DFT results

We ran PET-OMAD-S (machine-learned potential) on ordered CdSe0.5Te0.5 [No. 115] and found that its lowest optical phonon at the zone centre (negative if imaginary) is 34.76 cm⁻¹, its mean linear thermal expansion coefficient at 300 K is 4.305 10⁻⁶/K, its mean Grüneisen parameter at 300 K is 0.450, its heat capacity at constant pressure at 300 K is 48.54 J/(mol K) and its entropy at 298.15 K is 91.68 J/(mol K). When antifluorite Mg2Ge [Fm-3m] is calculated with PET-OMAD-S (machine-learned potential), the mean linear thermal expansion coefficient at 300 K is 20.56 10⁻⁶/K, the mean Grüneisen parameter at 300 K is 1.674, the heat capacity at constant pressure at 300 K is 71.79 J/(mol K) and the entropy at 298.15 K is 91.74 J/(mol K). In experiments on Mg2Ge (Fm-3m), the linear thermal expansion coefficient is 15 10⁻⁶/K (300 K, quoted from Chung et al.), the Grüneisen parameter is 1.38 (high-temperature value, thermal expansion), the heat capacity is 16.62 cal/(mol K) (298 K) and the standard entropy is 20.67 cal/(mol K) (298 K). When CaAg2HgCl6 [No. 148] (temperature: 300) is calculated with PET-OMAD, anharmonic (SCPH), at 300 K (on a structure that the potential relaxed and DFT didn't), the volume at 300 K by SCPH in a learned potential is 25.03 Å³ per atom and the vibrational entropy at 300 K by SCPH in a learned potential is 437 J/(mol K). We ran PBEsol, harmonic on SmSbTe [I4/mmm] and found that its ratio of the lowest phonon gap's upper edge to its lower (1 if there is no gap) by PBEsol is 1, its zero-point energy by PBEsol is 19.4 meV per atom, its vibrational entropy at 298 K by PBEsol is 130.5 J/(mol K) and its harmonic heat capacity at 298 K by PBEsol is 73.2 J/(mol K). When chalcopyrite LiGaTe2 is calculated with PBEsol, the mean linear thermal expansion coefficient at 300 K is 9.335 10⁻⁶/K, the mean Grüneisen parameter at 300 K is 0.628, the heat capacity at constant pressure at 300 K is 93.48 J/(mol K) and the entropy at 298.15 K is 154.04 J/(mol K). Measurements on it find a linear thermal expansion coefficient of 9.8 10⁻⁶/K (chalcopyrite, 303 to 563 K, variable-temperature powder XRD). We ran PET-OMAD-S (machine-learned potential) on Zn3CdSe4 [P-43m] and found that its mean linear thermal expansion coefficient at 300 K is 6.730 10⁻⁶/K, its mean Grüneisen parameter at 300 K is 0.719, its heat capacity at constant pressure at 300 K is 191.04 J/(mol K) and its entropy at 298.15 K is 302.88 J/(mol K). We ran PBEsol on MgCuSn [No. 216] and found that its lowest optical phonon at the zone centre (negative if imaginary) is 163.0 cm⁻¹, its mean linear thermal expansion coefficient at 300 K is 15.50 10⁻⁶/K, its mean Grüneisen parameter at 300 K is 1.646, its heat capacity at constant pressure at 300 K is 73.23 J/(mol K) and its entropy at 298.15 K is 103.65 J/(mol K). When CaGaSiH [No. 156] is calculated with PBEsol, the lowest optical phonon at the zone centre (negative if imaginary) is 161.1 cm⁻¹, the mean linear thermal expansion coefficient at 300 K is 14.32 10⁻⁶/K, the thermal expansion coefficient across the c axis at 300 K is 9.202 10⁻⁶/K, the thermal expansion coefficient along the c axis at 300 K is 24.56 10⁻⁶/K, the mean Grüneisen parameter at 300 K is 1.219 and the heat capacity at constant pressure at 300 K is 76.04 J/(mol K). When Ga2AsN [No. 115] is calculated with PET-OMAD-S (machine-learned potential), the entropy at 298.15 K is 103.64 J/(mol K). When hcp Li [P63/mmc] is calculated with PBEsol, the lowest optical phonon at the zone centre (negative if imaginary) is 95.63 cm⁻¹, the mean linear thermal expansion coefficient at 300 K is 35.38 10⁻⁶/K, the thermal expansion coefficient across the c axis at 300 K is 28.35 10⁻⁶/K, the thermal expansion coefficient along the c axis at 300 K is 49.43 10⁻⁶/K, the mean Grüneisen parameter at 300 K is 0.767 and the heat capacity at constant pressure at 300 K is 23.45 J/(mol K). Measurements on Li (Im-3m) find a linear thermal expansion coefficient of 46 10⁻⁶/K (293 K, recommended value) and a Grüneisen parameter of 0.81. Measurements on Li (bcc, Im-3m) find a linear thermal expansion coefficient of 45 10⁻⁶/K (295 K), a linear thermal expansion coefficient of 46 10⁻⁶/K (300 K) and a heat capacity of 24.86 J/(mol K). When LuNi4P2 [P42/mnm] is calculated with PBEsol+DMFT at 600 K with a fixed double counting, paramagnetic, the paramagnet's gap by DMFT is 0.0 eV, the mass enhancement by DMFT is 1.3, the electronic heat capacity coefficient γ by DMFT, per formula unit is 12.2 mJ/(mol K²), the largest instantaneous local moment along one axis by DMFT is 1.01 μB and the paramagnet's largest lasting local moment along one axis by DMFT is 0.1 μB. In experiments on LuNi4P2 (P42/mnm), the band gap is 0 eV (a metal, no gap) and the Sommerfeld coefficient is 15.61 mJ/(mol K²) (below 10 K, from the heat capacity, on a polycrystal). We ran PBEsol on MoP [P-6m2] (at 8 GPa) and found that its lowest optical phonon at the zone centre (negative if imaginary) is 429.2 cm⁻¹, its mean linear thermal expansion coefficient at 300 K is 4.381 10⁻⁶/K, its thermal expansion coefficient across the c axis at 300 K is 4.298 10⁻⁶/K, its thermal expansion coefficient along the c axis at 300 K is 4.546 10⁻⁶/K, its mean Grüneisen parameter at 300 K is 1.391 and its heat capacity at constant pressure at 300 K is 41.94 J/(mol K). When RbOH·2H2O [I4mm] is calculated with r2SCAN+rVV10, harmonic, the ratio of the lowest phonon gap's upper edge to its lower (1 if there is no gap) by r2SCAN is 1.04, the zero-point energy by r2SCAN is 195.6 meV per atom, the vibrational entropy at 298 K by r2SCAN is 152.1 J/(mol K) and the harmonic heat capacity at 298 K by r2SCAN is 115.2 J/(mol K). When zircon-type ScPO4 is calculated with PET-OMAD-S (machine-learned potential), the mean linear thermal expansion coefficient at 300 K is 5.090 10⁻⁶/K, the thermal expansion coefficient across the c axis at 300 K is 4.249 10⁻⁶/K, the thermal expansion coefficient along the c axis at 300 K is 6.774 10⁻⁶/K, the mean Grüneisen parameter at 300 K is 0.888, the heat capacity at constant pressure at 300 K is 99.00 J/(mol K) and the entropy at 298.15 K is 84.84 J/(mol K). When it is measured, the linear thermal expansion coefficient is 5.5 10⁻⁶/K (zircon, 293 to 1473 K, average over axes, high-temperature XRD), the linear thermal expansion coefficient is 8.4 10⁻⁶/K (zircon, along c, 293 to 1473 K, high-temperature XRD) and the heat capacity is 93.05 J/(mol K) (298 K). When Na3VSe2S2 [Cc] is calculated with a learned potential, harmonic, at constant volume, on a structure that the potential relaxed and DFT didn't, the harmonic heat capacity at 298 K by a learned potential is 185.6 J/(mol K). When La2ThBe3Si3 [No. 193] is calculated with r2SCAN+rVV10, quasi-harmonic to first order, at constant pressure, with the electrons' part, if any, the heat capacity at constant pressure at 300 K by r2SCAN is 196.2 J/(mol K). We ran a learned potential, quasi-harmonic to first order, at constant pressure, on a structure that the potential relaxed and DFT didn't on BaAu4Si [No. 191] and found that its heat capacity at constant pressure at 300 K by a learned potential is 150.0 J/(mol K). When Hf6IrAl2 [P-62m] is calculated with PBEsol, quasi-harmonic to first order, at constant pressure, with the electrons' part, if any, the heat capacity at constant pressure at 300 K by PBEsol is 222.3 J/(mol K). When BaBeSi2Te6 [P1] (element: Ba) is calculated with PBEsol, harmonic, the ratio of the lowest phonon gap's upper edge to its lower (1 if there is no gap) by PBEsol is 1.12, the zero-point energy by PBEsol is 31.1 meV per atom, the vibrational entropy at 298 K by PBEsol is 409 J/(mol K), the mean frequency of Ba's vibrations by PBEsol is 49 cm⁻¹, the mean force constant of Ba by PBEsol is 22 N/m and the root-mean-square displacement of Ba along one axis at 0 K by PBEsol is 0.053 Å. We ran PBEsol on LuHf2B6 [No. 166] and found that its mean linear thermal expansion coefficient at 300 K is 5.046 10⁻⁶/K, its mean Grüneisen parameter at 300 K is 1.330, its heat capacity at constant pressure at 300 K is 149.13 J/(mol K) and its entropy at 298.15 K is 130.59 J/(mol K). We ran a learned potential, harmonic, at constant volume, on a structure that the potential relaxed and DFT didn't on Ge4Ir2S5 [No. 36] and found that its harmonic heat capacity at 298 K by a learned potential is 243 J/(mol K). We ran PBEsol+DMFT at 600 K with a fixed double counting on NaCo4Se4 [Pmm2] (double counting: fixed, kelvin: 600) and found that its magnetic ions' share of the states at the poorer edge of the gap by DMFT, taken as 0 if there is no gap or a wide band sets it is 0.0 % and its electronic heat capacity coefficient by DMFT is 97.2 mJ/(mol K²). We ran PET-OMAD-S (machine-learned potential) on rock-salt AgCl [Fm-3m] (at 2 GPa) and found that its mean linear thermal expansion coefficient at 300 K is 20.32 10⁻⁶/K, its mean Grüneisen parameter at 300 K is 1.907, its heat capacity at constant pressure at 300 K is 50.22 J/(mol K) and its entropy at 298.15 K is 93.22 J/(mol K). Experimentally, AgCl (Fm-3m) at ambient pressure has a linear thermal expansion coefficient of 32.9 10⁻⁶/K (295 K, compiled room-temperature measurements), a Grüneisen parameter of 2.08 and a heat capacity of 50.79 J/(mol K) (298 K). Experimentally, AgCl (chlorargyrite, Fm-3m) at ambient pressure has a standard entropy of 96.2 J/(mol K) (298.15 K). When K3Au3Bi2 [No. 166] is calculated with a learned potential, harmonic, on a structure that the potential relaxed and DFT didn't, the ratio of the lowest phonon gap's upper edge to its lower (1 if there is no gap) by a learned potential is 1, the zero-point energy by a learned potential is 15.9 meV per atom and the vibrational entropy at 298 K by a learned potential is 409.6 J/(mol K).